Calculated properties

DFT-r2SCAN gives Ni6GaTe2 (space group I4mm) a reflectance (450 nm) of 49 %, a reflectance (550 nm) of 62 %, a reflectance (633 nm) of 64 % and a reflectance (650 nm) of 65 %.
DFT-r2SCAN gives CaMg4Pd15 (space group P4/mmm) a permittivity at 633 nm (ε1) of -3.9 and a permittivity at 633 nm (ε2) of 16.
DFT-r2SCAN predicts that Sr2Pd6AuSb (space group C2/m) has a states at the Fermi level of 0.36 per eV per atom.
DFT-HSE06 gives Al substituting for Si (next to 2 Ge and 2 Si) in Sn2Ge7Si3 (space group Cm) (11.1% Al) a calculated gap between filled and empty levels of 0.000 eV.
DFT-PBEsol predicts that the (10-10) surface of MgSc2Pd3 (space group P-3m1) (7.9 Å film) has a surface energy of 1.5 J/m2.
r2SCAN+rVV10 predicts that RaSr2Po3 (space group P-3m1) has an electron mass (in the ab plane) of 0.37 m_e and an electron mass (along c) of 0.36 m_e.
DFT-r2SCAN gives YRhTeO6 (space group P-31c) a strongest infrared line of 481 cm-1, a strongest infrared line's intensity of 2549 km/mol, a total infrared intensity of 6102 km/mol and a highest polar longitudinal frequency of 714 cm-1.
DFT-r2SCAN gives α-aluminum hydride an electrons per atom (filled shells, Al 3p) of 1.6, a band centre from the valence band top (filled shells, Al 3p) of -3.12 eV, an electrons per atom (filled shells, H 1s) of 1.2 and a band centre from the valence band top (filled shells, H 1s) of -2.61 eV.
r2SCAN+rVV10 with HSE06 band edges gives cubic LiCl(100) on an orthorhombic MgNb2O6(110) substrate a valence offset (film less substrate) of 0.626 eV and a conduction offset (film less substrate) of 3.34 eV.
DFT-HSE06 predicts that Ca3SeSi2C (space group Cmmm) has a calculated band gap of 0.0 eV.
In the lab, unstrained GeO2 (P42/mnm) shows a static permittivity of 14.5 (single crystal, in the basal plane, infrared reflectance). DFT-r2SCAN gives rutile germanium dioxide (space group P42/mnm) (+2% uniaxial strain along [110], other dimensions held) a static dielectric constant of 14.
When unstrained CuGaO2 (Pna21) is measured, the band gap is 1.47 eV (powder, diffuse reflectance absorption edge). HISS predicts that delafossite CuGaO2 (space group R-3m) (+1.6% uniaxial strain along [0001], other dimensions held) has a calculated smallest direct gap of 4.673 eV.